| crystal | symmetry | system | functional | remark | result | measured |
|---|---|---|---|---|---|---|
| GdSO4Cl | P21/c | - | r²SCAN | - | E(next same-spin CB) − E(lowest CB) 0.00 eV; hole eff. mass 2.4 mₑ; hole density-of-states effective mass 4.0 mₑ; valence band effective density of states N_v at 300 K 2e+20 cm^-3; splitting between the top valence band and the next same-spin band 0.00 eV | - |
| Ga4InIrLa | P4/mmm | - | r²SCAN | - | real part of the relative permittivity at 633 nm -3.7; imaginary part of the dielectric function at 633 nm 19 | - |
| Ac3LaS6 | R-3 | - | r2SCAN+rVV10 | - | average QTAIM atomic volume of La 21.2 Å³; average QTAIM atomic volume of Ac 26.4 Å³; average QTAIM atomic volume of S 37.2 Å³ | - |
| RuFeP4 | P2/m | free carriers (electrons) | r2SCAN with spin–orbit coupling | The undoped crystal's own electrons and holes change the coefficient by 10 μV/K or more up to 10¹⁹ per cm³ at 600 K and up to 10²⁰ at 900 K, and the second set's often at heavier doping and lower temperature too. Those values, of which some even have their sign reversed, hang on the gap, and on giving electrons and holes the same relaxation time. r2SCAN usually makes a gap too narrow. HSE06 gives these bands a gap of 1.11 eV | maximum power factor divided by relaxation time at 300 K 13 ×10¹⁰ W/(m K² s); maximum power factor divided by relaxation time at 600 K 33 ×10¹⁰ W/(m K² s); maximum power factor divided by relaxation time at 900 K 50 ×10¹⁰ W/(m K² s) | - |
| TiWSiC3 | P3m1 | - | PBEsol+SOC | - | theoretical E_gap 0.00 eV | - |
| NiZrTeO6 | P-31c | - | r2SCAN+U | - | hull distance 141 meV/atom; ρ_calc 5.87 g/cm^3; formation energy with SOC -1.944 eV/atom | - |
| ordered ZnSe0.25S0.75 | P-43m | hydrogen interstitial defect, growth conditions giving the lowest defect formation energy | r2SCAN with HSE06 band edges | - | energy of formation for net charge +1 with the electron chemical potential at the VBM 0.41 eV; energy of formation for net charge -1 with the electron chemical potential at the VBM 4.19 eV | - |
| In3PbCs3Br8 | R-3m | - | r2SCAN+rVV10 | - | atomic volume 42.8 A^3/atom | - |
| Rh2RuTi | P4/mmm | - | r²SCAN | - | average Bader charge of Ti 1.53 e; average Bader charge of Ru -0.34 e; average Bader charge of Rh -0.59 e | - |
| HgTlLi2F8 | I-4m2 | - | r²SCAN | - | Curie-Weiss temperature θ_CW -86 K | - |
| silver antimony sulfide (100) surface | Pnma | film thickness 6.2 Å | HSE06 | - | theoretical E_gap 0.93 eV | bulk AgSbS2 (miargyrite, monoclinic, Cc): band gap = 1.72 eV (powder, diffuse reflectance spectroscopy) |
| IrTiSr2O6 | C2/m | - | r²SCAN | - | magnetization M 0.10 μB per atom | - |
| Ba2Ag2ZnO2Se2 | I4/mmm | - | r2SCAN with spin–orbit coupling | - | spin splitting ΔE_VB 0.00 meV; valence-band spin-splitting strength α_v 0.00 eV Å; spin splitting Δ_CB 0.00 meV; conduction-band spin-splitting coefficient α 0.00 eV Å | - |
| MoBiO4F | C2/m | - | r²SCAN | - | electron m* (∥ a) 1.6 mₑ; electron effective mass m_e* along the b direction 3.0 mₑ; electron effective mass perpendicular to the ab plane 5.4 mₑ | - |
| Pd3Li2B (110) surface | P4332 | - | r²SCAN | - | workfunction 3.59 eV | - |
| ZnCa2Sb2 | Cmc21 | - | r2SCAN with spin–orbit coupling | The undoped crystal's own electrons and holes change the coefficient by 10 μV/K or more up to 10¹⁸ per cm³ at 600 K and up to 10¹⁹ at 900 K, and the second set's often at heavier doping and lower temperature too. Those values, of which some even have their sign reversed, hang on the gap, and on giving electrons and holes the same relaxation time. r2SCAN usually makes a gap too narrow. HSE06 gives these bands a gap of 0.49 eV | undoped electrical conductivity over relaxation time along the c axis at 300 K 0.0022 ×10¹⁸ per Ω m s; undoped electrical conductivity over relaxation time along the c axis at 600 K 0.12 ×10¹⁸ per Ω m s; undoped electrical conductivity over relaxation time along the c axis at 900 K 0.56 ×10¹⁸ per Ω m s | - |